{"compound": "MoO3", "space_group": "Pc", "system": "(010) surface, ending in O over half a plane of O and O, from the bulk band edges", "method": "r2SCAN+rVV10", "surface ionization energy [eV]": 9.08, "experimental value": "MoO3 (Pnma): surface ionisation energy = 9.5 eV"}
{"compound": "GaScBa2O5", "space_group": "Imma", "system": "hole-type charge carriers", "method": "HSE06 + SOC", "Seebeck coefficient at 600 K (doping 1e+18 per cm³) [μV/K]": 718, "Seebeck coefficient at 600 K (doping 1e+19 per cm³) [μV/K]": 520, "Seebeck coefficient at 600 K (doping 1e+20 per cm³) [μV/K]": 324, "Seebeck coefficient at 600 K (doping 1e+21 per cm³) [μV/K]": 139}
{"compound": "CaZrV2O8", "space_group": "I-4m2", "system": "F on O's site, site 8i at 0.32 0 0.06", "method": "HSE", "remark": "further charges may be stable", "transition level above valence band (+1/0) [eV]": 3.11, "transition level below conduction band (+1/0) [eV]": 0.87}
{"compound": "Ra2Zn2Sb2O", "space_group": "P63/mmc", "method": "r2SCAN+rVV10", "mean Bader charge (Ra) [e]": 1.40, "mean Bader charge (Zn) [e]": 0.46, "mean Bader charge (Sb) [e]": -1.17, "mean Bader charge (O) [e]": -1.38}
{"compound": "Ni2Co2Ru3", "space_group": "Cm", "method": "r²SCAN", "net magnetic moment [μB per atom]": 0.65}
{"compound": "Si2Te2SeS", "space_group": "C2", "system": "(021) surface", "method": "r2SCAN+rVV10", "surface energy [J/m²]": 0.60}
{"compound": "RhY2La", "space_group": "Cmcm", "method": "r²SCAN", "states at the Fermi level per eV per atom of its element (La 5d)": 1.23, "states at the Fermi level per eV per atom of its element (La 4f)": 0.14, "states at the Fermi level per eV per atom of its element (Y 4d)": 1.14, "states at the Fermi level per eV per atom of its element (Rh 4d)": 0.25}
{"compound": "Ag2GeS3", "space_group": "Cmc2_1", "system": "Ge_i, growth conditions giving the lowest defect formation energy", "method": "r2SCAN with HSE06 band edges", "remark": "further charges may be stable", "formation energy with Fermi level at valence band top (charge +2) [eV]": 0.21, "formation energy with Fermi level at valence band top (charge +1) [eV]": 1.21, "formation energy with Fermi level at valence band top (charge 0) [eV]": 2.16}
{"compound": "film of cubic niobium nitride (100) on orthorhombic yttrium borate (100)", "method": "r2SCAN+rVV10 with HSE06 band edges", "remark": "this method failed a lab check: a barrier's change between two metals on one substrate", "electron barrier [eV]": 2.89, "hole barrier [eV]": 4.23}
{"compound": "KCuH2Se2O6Cl", "space_group": "P2/c", "method": "HSE", "sizes of the largest moments within atomic spheres (Cu) [μB]": 0.77}
{"compound": "Na5CuO5C", "space_group": "Pmm2", "method": "r²SCAN", "electron mass (along b) [m_e]": 0.56, "electron mass (along a) [m_e]": 0.86, "electron mass (along c) [m_e]": 0.99}
{"compound": "VO2F", "space_group": "Pcca", "system": "(001) surface", "method": "r2SCAN+rVV10", "surface energy [J/m²]": 0.31}
{"compound": "hexagonal molybdenum disulfide (0001)/cubic cadmium telluride (111)B stack", "method": "r2SCAN+rVV10 with HSE06 band edges", "valence offset (film less substrate) [eV]": -0.58, "conduction offset (film less substrate) [eV]": -0.42}
{"compound": "Cd3Ba4Li2As6", "space_group": "Cmcm", "method": "r2SCAN+rVV10", "electron mass (along a) [m_e]": 0.41, "electron mass (along b) [m_e]": 0.58, "electron mass (along c) [m_e]": 0.72}
{"compound": "SnRu4Nb3", "space_group": "Pmma", "method": "r²SCAN", "states at the Fermi level per eV per atom of its element (Nb 4d)": 1.01, "states at the Fermi level per eV per atom of its element (Ru 4d)": 0.78, "states at the Fermi level per eV per atom of its element (Sn 5s)": 0.025, "states at the Fermi level per eV per atom of its element (Sn 5p)": 0.14}
{"compound": "In2Se3", "space_group": "Imm2", "system": "Cr_In", "method": "r2SCAN+rVV10 with HSE06 band edges", "zero phonon line (hole capture at charge -1) [eV]": 0.79, "relaxation energy (hole capture at charge -1) [eV]": 0.20, "mean phonon energy (hole capture at charge -1) [meV]": 22, "lower bound on the Huang Rhys factor (hole capture at charge -1)": 9.0, "classical barrier to nonradiative capture (hole capture at charge -1) [eV]": 0.46, "emission peak if radiative (hole capture at charge -1) [eV]": 0.60}
{"compound": "cubic aluminum (110)/cubic zinc selenide (110)", "method": "r2SCAN+rVV10", "shortest distance across [Å]": 2.50, "interface dipole [eV]": -0.469}
{"compound": "NiRh2Cu", "space_group": "P4mm", "method": "r²SCAN", "resistivity times mean free path along worst axis [×10⁻¹⁶ Ω m²]": 9.06, "spin polarisation of current [%]": -8}
{"compound": "ordered YGa0.5Al0.5", "space_group": "Fm-3m", "method": "r²SCAN", "states at the Fermi level [per eV per atom]": 0.37}
{"compound": "CdLiF3", "space_group": "P6_322", "method": "r²SCAN", "computed band gap [eV]": 4.58}
{"compound": "Au6MgCa", "space_group": "P4/mmm", "method": "r²SCAN", "mean Bader charge (Ca) [e]": 1.42, "mean Bader charge (Mg) [e]": 1.65, "mean Bader charge (Au) [e]": -0.51}
{"compound": "PtGe2", "space_group": "Pnnm", "system": "-1% biaxial strain in the (001) plane", "method": "r²SCAN", "volume [Å³ per atom]": 17.7, "experimental value": "unstrained PtGe2 (Pnnm): volume = 17.39 Å³/atom (diffraction)"}
{"compound": "Ga2GeTe", "space_group": "I-42d", "method": "strained cells' levels (r2SCAN, without spin-orbit coupling)", "holes' deformation potential [eV]": 1.8}
{"compound": "ScCuSi", "space_group": "Pnma", "method": "r²SCAN", "permittivity at 633 nm (ε1)": 3.6, "permittivity at 633 nm (ε2)": 20}
{"compound": "ordered Sn0.25Ge0.125Si0.625", "space_group": "Cmm2", "method": "MS0", "hole mass (harmonic mean over directions) [m_e]": 0.185}
{"compound": "Fe8Co2Zn", "space_group": "C2/m", "method": "r2SCAN + SOC", "spin magnetisation [T]": 2.26}
{"compound": "VInTl2F6", "space_group": "P-1", "method": "r2SCAN+U", "mean electron effective mass [electron masses]": 13.00}
{"compound": "MgCr2O4", "space_group": "Cmcm", "system": "(131) surface, ending in half a plane of O over half a plane of MgO, half a plane of Cr2O, half a plane of MgO, half a plane of O and O", "method": "r2SCAN+U", "outer atoms move out from slab middle (O) [Å]": 0.06}
{"compound": "amorphous Sc0.6Mg0.4O1.11N0.12 on top of 4H-SiC", "method": "dielectric-dependent PBE0", "remark": "a learned potential made the glass", "computed insulator gap [eV]": 4.980}
{"compound": "Sc10Ge3Bi3", "space_group": "P-62m", "method": "r²SCAN", "field gradient Vzz (Ge) [×10²¹ V/m²]": 6.98, "field gradient's asymmetry (Ge)": 0.41, "quadrupole coupling size (Ge) [MHz]": 33.1, "highest NQR line (Ge) [MHz]": 5.43, "field gradient Vzz (Bi) [×10²¹ V/m²]": 25.8, "field gradient's asymmetry (Bi)": 0.06}
{"compound": "NiCr2B2", "space_group": "P4/mbm", "method": "HSE", "computed band gap [eV]": 0.00}
{"compound": "NiBaP", "space_group": "Cmce", "method": "r²SCAN", "formation energy [eV per atom]": -1.02}